DFT results

crystal & space group & case & observed & method & remark & result \\
\hline
Ag$_2$Ba$_2$CeS$_5$ & No. 12 & - & - & r²SCAN+rVV10 & - & formation energy from the elements -1.70 eV atom⁻¹ \\
AgIn$_2$Ga$_9$ & #123 & - & - & r2SCAN meta-GGA & - & hyperbolic spectral bandwidth Δ(ħω) 0.00 eV; mean imaginary part of the interband dielectric function from 800 to 2500 nm 86 \\
BaScRhO$_6$ & #163 & - & - & HSE06 hybrid DFT & - & calculated band gap 0.00 eV \\
HfSnS$_4$ & #10 & absolute temperature 600 K & - & r²SCAN+rVV10 & - & median v$_g$ (heat carriers, highest-κ direction) 2.6 km s⁻¹; κ-weighted median phonon lifetime for transport along the most conductive direction 5.1 ps \\
HfNi$_2$Zn$_3$ & #191 & - & - & r2SCAN meta-GGA & - & elastic constant C$_{11}$ 250 GPa; elastic constant C$_{12}$ 114 GPa; elastic constant C$_{13}$ 95.8 GPa; elastic constant C$_{33}$ 273 GPa; elastic constant C$_{44}$ 67.7 GPa \\
ULa$_2$O$_6$ & #164 & - & - & HSE06 hybrid DFT & - & calculated smallest direct gap 3.574 eV \\
MgB$_7$(010) with a MgCu$_2$(110) overlayer & - & - & - & r²SCAN+rVV10 & this method failed a lab check: work of separation & W$_{sep}$ 2.58 J m⁻² \\
amorphous Al2SiO5 & - & C on Si's site & - & HSE06 hybrid DFT & this method missed its lab check; a learned potential made the glass; HSE06 spreads holes too much in silica; only 3 of 6 sites gave a value & trap level σ over sites (vertical transition -2 → -1, energies from E$_v$) 0.72 eV \\
junction between Sn$_{0.09375}$Si$_{0.90625}$ and Ge$_{0.53125}$Si$_{0.46875}$, pseudomorphic on Si$_{0.75}$Ge$_{0.25}$(110) & - & - & - & HSE06 + spin-orbit coupling & - & calculated band gap of the second layer 0.836 eV \\
LaBi3S6 & P21/m & - & - & r²SCAN+rVV10 & - & formation energy from the elements -0.98 eV atom⁻¹ \\
Cs2TeCl4Br2 & I4/mmm & (100) surface, 7.5 Å film & - & r2SCAN meta-GGA & - & surface energy 0.10 J m⁻² \\
tetragonal tungsten disilicide & #139 & - & density 9.88 g/cm³ (tetragonal MoSi2 type) & DFT (PBEsol) & - & mass density 9.94 g cm⁻³; E$_{compound}$ − E$_{competing}$ phases -143 meV atom⁻¹; D(E$_F$) 0.07 per eV per atom \\
BaBi$_2$S$_4$ & #166 & - & - & DFT-LDA & - & lowest q = 0 optical phonon frequency ν$_{opt}$ (minus sign if imaginary) 35.02 cm^-1 \\
Ag$_2$Rh$_4$Ir$_6$Sb$_8$Te$_7$Se$_9$ & #143 & - & - & r²SCAN+rVV10 & - & volume 21.4 A^3/atom \\
Rb$_2$CdF$_4$ & #139 & biaxially strained by +0.8% in the (001) plane & - & r²SCAN+D3(BJ)-ATM & without LO-TO splitting & highest-frequency Γ mode without LO–TO splitting 417 cm^-1 \\
MgFeV(P$_2$O$_7$)$_2$ & #1 & - & - & r²SCAN+U & - & shear modulus 41.9 GPa; modulus of elasticity in tension 103 GPa; Poisson coefficient 0.23; mass density 3.09 g cm⁻³; B 60.1 GPa; universal anisotropic index 0.69 \\
Rb$_2$IBrF$_2$ & #63 & - & - & AM05 & doubtful: it includes the strain energy of another functional's geometry & mixing enthalpy with respect to I4/mmm RbBrF and I4/mmm RbIF -12.63 meV atom⁻¹ \\
AgSnO(AsO4) & C2/c & silver-site vacancy, equilibrated with the crystal's decomposition phases & - & r²SCAN with HSE06 band edges & further charges may be stable & defect formation energy at the valence band maximum (q = 0) 0.94 eV; defect formation energy at the valence band maximum (q = -1) 2.00 eV \\
TmRhGe & Pnma & - & - & r2SCAN meta-GGA & - & Fermi-level DOS projected onto Tm 5d orbitals (per eV per Tm atom) 0.38; Fermi-level DOS projected onto Rh 4d orbitals (per eV per Rh atom) 0.34; Fermi-level DOS projected onto Ge 4s orbitals (per eV per Ge atom) 0.023; Fermi-level DOS projected onto Ge 4p orbitals (per eV per Ge atom) 0.27 \\
La$_2$Cu$_2$Zn$_{15}$ & #166 & - & - & r2SCAN meta-GGA & - & abs. cross section per particle volume (small sphere in water, 400–700 nm) 13 μm²/μm³; abs. cross section per particle volume (small sphere in water, 700–1350 nm) 4.1 μm²/μm³ \\
VAg3 & Pm-3m & - & - & r²SCAN+rVV10 & - & formation energy from the elements 0.26 eV atom⁻¹ \\
SrMnGe$_2$ & #11 & - & - & r2SCAN meta-GGA & - & elastic constant C$_{11}$ 101 GPa; elastic constant C$_{12}$ 31.1 GPa; elastic constant C$_{13}$ 24.9 GPa; elastic constant C$_{22}$ 83.8 GPa; elastic constant C$_{23}$ 48.8 GPa; elastic constant C$_{33}$ 98.6 GPa \\
HoCrO$_4$ (holmium chromate) & #98 & - & HoCrO4 (I41/amd): volume 13.21 Å³/atom (diffraction) & r²SCAN+U & - & volume 12.9 A^3/atom \\
GdCr2Al20 & Fd-3m & 155Gd Mössbauer spectrum & - & r2SCAN meta-GGA & - & Gd Mössbauer isomer shift with respect to a source in SmPd$_3$ 0.55 mm/s; quadrupole coupling eQV_zz at the Gd site 0.00 mm/s \\
Sn$_3$MoF$_9$ & #9 & - & - & r²SCAN+U & - & average net Bader charge per Sn atom 1.60 e; average net Bader charge per Mo atom 2.19 e; average net Bader charge per F atom -0.78 e \\
InGa & P21/m & - & - & r2SCAN meta-GGA & - & Re ε$_r$ at 633 nm wavelength -39; optical dielectric constant (imaginary part, 633 nm) 27 \\
Ni$_3$RhPt$_2$ & #123 & - & - & r2SCAN meta-GGA & - & ε$_2$ at 0.5 eV excluding the intraband (Drude) term 103; ε$_2$ at 0.75 eV excluding the intraband (Drude) term 52; ε$_2$ at 1 eV excluding the intraband (Drude) term 43; ε$_2$ at 1.25 eV excluding the intraband (Drude) term 36; ε$_2$ at 1.5 eV excluding the intraband (Drude) term 34; ε$_2$ at 2 eV excluding the intraband (Drude) term 24 \\
Ni$_2$IrZn$_8$ & #65 & - & - & r2SCAN meta-GGA & - & average volume of nickel atoms by Bader partitioning 13.2 Å3; average volume of iridium atoms by Bader partitioning 20.5 Å3; average volume of zinc atoms by Bader partitioning 12.9 Å3 \\
BaCuIrO6 & C2 & - & - & r²SCAN shifted to the HSE06 gap & - & calculated E$_{onset}$ − E$_g$ 0.06 eV; absorption threshold for vertical transitions at α = 10 μm⁻¹ 1.81 eV; direct optical absorption coefficient α at λ = 589 nm 16 per μm; photovoltaic efficiency limit of a 0.5 μm film from direct optical transitions 26.4 % \\
LaPtSbO6 & P312 & +0.8% biaxial strain in the (0001) plane & - & r2SCAN meta-GGA & - & volume 14.0 A^3/atom \\
ScB$_4$N$_5$ & #119 & lattice fixed to that of AlB$_4$N$_5$ & - & HSE06 hybrid DFT & - & calculated smallest direct gap 2.263 eV \\
LuFeC$_2$ & #129 & - & - & OFR2 & doubtful: it includes the strain energy of another functional's geometry & formation energy from the elements -0.35 eV atom⁻¹ \\